r2SCAN run on In11PtLa3 [P4/mmm, No. 123] finished: stiffness coefficient c11 = 110 GPa, stiffness coefficient c12 = 36.2 GPa, stiffness coefficient c13 = 39.7 GPa, stiffness coefficient c33 = 105 GPa, stiffness coefficient c44 = 31.6 GPa, stiffness coefficient c66 = 33.2 GPa
r2SCAN+rVV10 run on AuCaSrSb [F-43m, No. 216] finished: average frequency weighted by the Sr partial VDOS = 111 cm⁻¹, average frequency weighted by the Ca partial VDOS = 139 cm⁻¹, average frequency weighted by the Au partial VDOS = 35 cm⁻¹, average frequency weighted by the Sb partial VDOS = 95 cm⁻¹
r2SCAN+rVV10 shifted to the HSE06 gap run on TlN2H6Cl [C2/c, No. 15] finished: refractive index extrapolated to infinite wavelength = 1.82, high-frequency dielectric constant = 3.32, RI at 589 nm = 1.87, long-wavelength Δn = 0.038, double refraction for 589 nm light = 0.042, Abbe coefficient = 22
r2SCAN run on NaAgSiF6 [P312] finished: electron eff. mass (ab plane) = 0.62 m_0, me*[001] = 0.76 m_0
r2SCAN and r2SCAN+rVV10 run on ordered Mg0.5Cd0.5Te [R3m, No. 160] finished: low-frequency dielectric constant = 8.7
HSE06 run on MgLi2PbS4 [I-42m] finished: formation energy per atom = -0.99 eV atom⁻¹
r2SCAN+rVV10 run on Cs2Mg(SCN)4·2H2O [C2/c, No. 15] finished: phonon contribution to the Helmholtz free energy (T = 50 K) = 122 meV per atom, phonon contribution to the Helmholtz free energy (T = 100 K) = 119 meV per atom, phonon contribution to the Helmholtz free energy (T = 200 K) = 104 meV per atom, phonon contribution to the Helmholtz free energy (T = 298 K) = 83 meV per atom, phonon contribution to the Helmholtz free energy (T = 600 K) = -16 meV per atom, phonon contribution to the Helmholtz free energy (T = 1000 K) = -196 meV per atom
r2SCAN run on ZnPt9Y2 [P4/mmm, No. 123] finished: formation energy per atom = -0.82 eV atom⁻¹
r2SCAN+rVV10 with HSE06 band edges run on Mo0.5W0.5S2 on ZrSe2 finished: electron barrier from ZrSe2 into Mo0.5W0.5S2 = 0.896 eV
r2SCAN+rVV10 with HSE06 band edges run on Ba2SiSe4 [P21/m], P on Si's site (remark: further charges may be stable) finished: E_ZPL (hole capture, initial charge -1) = 1.74 eV, relaxation energy E_rel (hole capture, initial charge -1) = 0.72 eV, average phonon energy for hole capture in charge state -1 = 20 meV, lower-bound Huang-Rhys factor for capture of a hole by the defect with charge -1 = 36.3, ΔEb (classical, nonradiative hole capture, q = -1) = 0.36 eV, emission peak energy for radiative hole capture in charge state -1 = 1.02 eV
r2SCAN run on Ta2Co5AlB2 [P4/mbm] finished: dNN(Co–B) = 2.05 Å, dNN(Co–Al) = 2.47 Å, dNN(Ta–B) = 2.48 Å
r2SCAN run on Zn4AuSr2Ge3 [C222, No. 21], Ca_Sr, 1 in 6 finished: N(E) within ~0.4 eV of EF = 0.276 states/eV per atom
MACE-MPA-0 (machine-learned potential) run on GaAuTi [F-43m, No. 216] finished: bulk modulus = 105 GPa
r2SCAN+rVV10 run on Pnma MoO3(100) on Fm-3m PbTe(110) finished: work of separation (WoS) = 0.308 J m⁻², closest atomic contact across the interface = 2.65 Å, interface dipole (ID) = 1.57 eV
r2SCAN+rVV10 run on 2H-NbSe2 [P63/mmc] finished: stiffness coefficient c11 = 150 GPa, stiffness coefficient c12 = 49.9 GPa, stiffness coefficient c13 = 9.7 GPa, stiffness coefficient c33 = 47.8 GPa, stiffness coefficient c44 = 9.2 GPa [lab value: C11 106 GPa, C12 14 GPa, C13 31 GPa, C33 67 GPa, C44 19 GPa]
a dielectric-dependent hybrid + spin-orbit coupling run on junction between PbHfO3 and Sr0.5Ca0.5Zr0.25Hf0.75O3 on PbSnO3(001) (remark: this method failed a lab check: barrier for electrons) finished: electron barrier from PbHfO3 into Sr0.5Ca0.5Zr0.25Hf0.75O3 = 1.551 eV